r2SCAN run on tantalum monoboride (TaB) in Cmcm, orthorhombic finished: volume at 300 K = 11.31 Å³/atom, density at 300 K = 14.07 g/cm³, static bulk modulus = 299 GPa, bulk modulus at 0 K = 294 GPa, bulk modulus at 300 K = 292 GPa, heat capacity at constant pressure at 300 K = 37.8 J/(mol K); vs experimental value: volume 11.21 Å³/atom (diffraction), density 14.3 g/cm³, bulk modulus 302 GPa (compression measurement), heat capacity 47.34 J/(mol K) (CrB type)
r2SCAN run on type-II clathrate germanium (Ge) finished: volume at 300 K = 26.26 Å³/atom, density at 300 K = 4.59 g/cm³, static bulk modulus = 62 GPa, bulk modulus at 0 K = 61 GPa, bulk modulus at 300 K = 60 GPa, heat capacity at constant pressure at 300 K = 23.2 J/(mol K); vs experimental value: Ge (P43212): volume 20.45 Å³/atom (diffraction); Ge (cubic, Fd-3m): density 5.323 g/cm³ (298 K); Ge (diamond cubic, Fd-3m): heat capacity 24 J/(mol K); Ge (diamond structure, Fd-3m): bulk modulus 77 GPa (single crystal)
r2SCAN run on TaW7 in P4/mmm, tetragonal finished: volume at 300 K = 16.19 Å³/atom, density at 300 K = 18.82 g/cm³, static bulk modulus = 305 GPa, bulk modulus at 0 K = 303 GPa, bulk modulus at 300 K = 301 GPa, heat capacity at constant pressure at 300 K = 192.0 J/(mol K)
r2SCAN run on MnFeGe in P-3m1, trigonal finished: volume at 300 K = 13.38 Å³/atom, density at 300 K = 7.59 g/cm³, static bulk modulus = 89 GPa, bulk modulus at 0 K = 86 GPa, bulk modulus at 300 K = 80 GPa, heat capacity at constant pressure at 300 K = 72.9 J/(mol K)